DFT results

Calculations on Cs6AuH2Br3 (C2/m) with r2SCAN+rVV10 yield a zz component of the H electric-field-gradient tensor in its principal axis system of -0.012 ×10²¹ V/m², a hydrogen electric field gradient (EFG) asymmetry parameter of 0.79, a magnitude of CQ(H) of 0.0009 MHz and a highest-frequency H NQR line of 0.0008 MHz.

With r2SCAN+rVV10, we obtain for recoil-free γ-ray resonance absorption by antimony-121 in MnSbTe (P3m1, no. 156) a Sb Mössbauer shift δ (w.r.t. InSb) of -1.96 mm/s, an eQV_zz(Sb) of -5.41 mm/s, a zz component of the Sb electric-field-gradient tensor in its principal axis system of 12.3 ×10²¹ V/m² and an antimony electric field gradient (EFG) asymmetry parameter of 0.00.

With r²SCAN, we obtain for WCo3 (P-6m2, no. 187) a mean atomic volume of 12.3 A^3/atom. When WCo3 (P63/mmc) is measured, the volume is 11.69 Å³/atom (diffraction).

Calculations on HfTa5 (Cmmm, no. 65) with r²SCAN (remark: metallic, and in good metals electrons carry most of the heat) yield a Pugh's ductility index (B/G) of 3.04, a longitudinal wave velocity of 4.00 km s⁻¹, a transverse elastic wave velocity vt of 1.91 km s⁻¹, an average sound velocity of 2.15 km s⁻¹, a T_Debye of 241 K and a lower limit of lattice thermal conductivity of 0.62 W/m·K.

With r²SCAN, we obtain for ErSF (P4/nmm, no. 129) a frequency of the highest polar LO mode of 433 cm⁻¹.

With r²SCAN, we obtain for PbSb2Te4 (R-3m, no. 166) (temperature: 900, carriers: electrons, doping: 19) a relative contribution of polar optical phonons to electron scattering in the pure crystal at 900 K of 85 %, an intrinsic electron–polar-phonon scattering rate at 900 K of 101.9 per ps, an AMSET n-type conductivity at 900 K for n = 10¹⁹ cm⁻³ of 247 S/cm, a CBM deformation potential E_def of 3.6 eV and an ion-clamped dielectric constant passed to AMSET of 31.4.

Calculations on Ca3NiP4 (Immm) with r²SCAN yield a wavelength at the reflectance minimum of 460 nm and a dip reflectance of 30 %.

Calculations on Fm-3m SrO(100) on F-43m AlAs(100) with r2SCAN+rVV10 yield an interfacial work of separation of 1.31 J/m², a shortest interatomic distance across the interface of 1.78 Å and a dipole-induced potential shift at the interface of -3.70 eV.

With HSE06+SOC, we obtain for holes in Ag2CuAsS4 (I-4, no. 82) a thermoelectric power (TEP) at 600 K with doping of 1e+18 per cubic centimetre of 712 μV K⁻¹, a thermoelectric power (TEP) at 600 K with doping of 1e+19 per cubic centimetre of 514 μV K⁻¹, a thermoelectric power (TEP) at 600 K with doping of 1e+20 per cubic centimetre of 319 μV K⁻¹ and a thermoelectric power (TEP) at 600 K with doping of 1e+21 per cubic centimetre of 144 μV K⁻¹.

Calculations on a Ti atom occupying a Si site (Ti_Si) in a-Si0.4N0.4O0.2 (mean of the sampled sites, EF = Ev, relative to elemental Si and ω-Ti) with r²SCAN (remark: the same calculation in HSE06 failed its lab check in oxides; a learned potential made the glass) yield a formation energy in charge state +1 of -0.05 eV, a formation energy in charge state 0 of -0.15 eV, a formation energy in charge state -1 of 2.33 eV and a formation energy in charge state -2 of 5.71 eV.

Calculations on TiNb2Pt (Ama2) with r²SCAN yield an unscreened plasma energy of the conduction electrons of 3.29 eV, a smallest eigenvalue of the unscreened plasma frequency tensor of 3.19 eV, a lowest plasmon energy of 13.65 eV, a Q_LSP (−ε′/ε″) at 633 nm of 0.21, a total solar absorptance of an opaque surface of 33 % and a visible transmittance T_vis at a film thickness of 10 nm of 13 %.

With PBEsol+SOC, we obtain for Hf3MnP4 (P3m1, no. 156) a D(E) averaged from about 0.2 eV below to about 0.2 eV above EF of 0.419 states/eV per atom.

With r²SCAN, we obtain for Ba2ZnSi2O7 (C2/c, no. 15) a ΔHf of -3.00 eV atom⁻¹.

Calculations on Sc6UO12 (R-3, no. 148) with r2SCAN+SOC yield a valence-band spin splitting of 0.00 meV, a spin-splitting coefficient αVB of 0.00 eV Å, a spin splitting of the conduction band of 0.00 meV and a conduction-band spin-splitting constant α of 0.00 eV Å.

Calculations on La2NiGeO6 (C2/m) with r2SCAN+U yield a valence-band separation Ev1 − Ev2 within the VBM spin channel of 0.15 eV.

Calculations on AgPS (Pnma, no. 62) with r²SCAN yield an E above hull of 35 meV/atom, a cohesive energy of 3.23 eV atom⁻¹ and a crystal density of 4.55 g/cm^3.

With r²SCAN, we obtain for SrPd2SnP (P4/nmm, no. 129) a g(EF) of 0.47 per eV per atom.

With HSE, we obtain for KCu2TaSe4 (Ama2, no. 40) a calculated bandgap energy of 2.49 eV.

Calculations on the (0001) surface of BiSbS3 (R3m) with r2SCAN+rVV10 yield a surface formation energy of 0.15 J/m².

With band alignment (HSE06, as a correction to r2SCAN), we obtain for Sc2SnO5(310) (C2/c, no. 15) (remark: about 0.5 eV less on a face of like energy) a valence-band discontinuity ΔEv seen by holes from InP (HSE06 hybrid functional) of 1.92 eV.

With LDA, we obtain for Sc2InAlN4 (R-3m, no. 166) (uniaxial strain ε = +2% along [0001]) a mean atomic volume of 10.7 A^3/atom.

With r2SCAN+rVV10, we obtain for C8H9N3S (P21) a ΔHf of -0.02 eV atom⁻¹.

With r²SCAN, we obtain for MnMo17N36 (Cm, no. 8) a bulk modulus B0 of 342 GPa.

Calculations on TlCdVBr6 (C2, no. 5) with r2SCAN+U+rVV10 yield a conduction-band effective mass 20° off the bc-plane normal of 4.0 m_e, a me* at 20° from c of 11 m_e and a b-axis electron effective mass of 14 m_e.

Calculations on ScTi3Sb2 (I4mm, no. 107) with r²SCAN yield a bulk modulus B0 of 92 GPa.

With r²SCAN, we obtain for Y3ScSb2 (Immm) an average spin moment per Sc atom including induced moments of 1.47 μB.

Calculations on a Cu-on-Si antisite defect (Cu_Si) in Y3CuSiS7 (P63, no. 173) with HSE (remark: further charges may be stable) yield a (0/+1) CTL above the VBM of 0.29 eV, a (0/+1) CTL below the CBM of 2.46 eV, a (-2/0) CTL above the VBM of 0.94 eV, a (-2/0) CTL below the CBM of 1.81 eV, a (-3/-2) CTL above the VBM of 1.52 eV and a (-3/-2) CTL below the CBM of 1.23 eV.

Calculations on Mg on Si's site next to O on N's site in beta-Si3N4 (P63/m) with r²SCAN yield an association energy ((Mg_Si-O_N)⁰ from Mg_Si⁻¹ + O_N⁺¹, > 0 is attractive) of 1.93 eV and an association energy ((Mg_Si-O_N)⁻¹ from Mg_Si⁻² + O_N⁺¹, > 0 is attractive) of 2.58 eV.

Calculations on Mn4Co11Ga5 (R-3m, no. 166) with r²SCAN yield a mean atomic volume of 11.6 A^3/atom.

Calculations on Ba2Ag(BO3)2 (C2/m, no. 12) with r²SCAN yield a C46 of -3.1 GPa.

With PBEsol+DMFT at 600 K, paramagnetic, we obtain for K2NiF4-type Ba2RuO4 (I4/mmm, no. 139) a DMFT quasiparticle mass enhancement m*/mb of 2.60, a Sommerfeld coefficient γ per formula unit from DMFT of 25.2 mJ/(mol K²), a DMFT instantaneous local magnetic moment of 1.858 μB, a long-lived local magnetic moment (DMFT) of 1.22 μB and an Eg (DMFT, paramagnetic) of 0.0 eV.

Calculations on a N atom occupying a Se lattice site (N_Se) in Zn3SeS2 (Cc, no. 9) (in the growth environment that most promotes this defect) with r2SCAN with HSE06 band edges yield a formation energy in the +1 charge state with the Fermi level at the valence band maximum of 3.59 eV, a formation energy in the 0 charge state with the Fermi level at the valence band maximum of 3.04 eV and a formation energy in the -1 charge state with the Fermi level at the valence band maximum of 3.14 eV.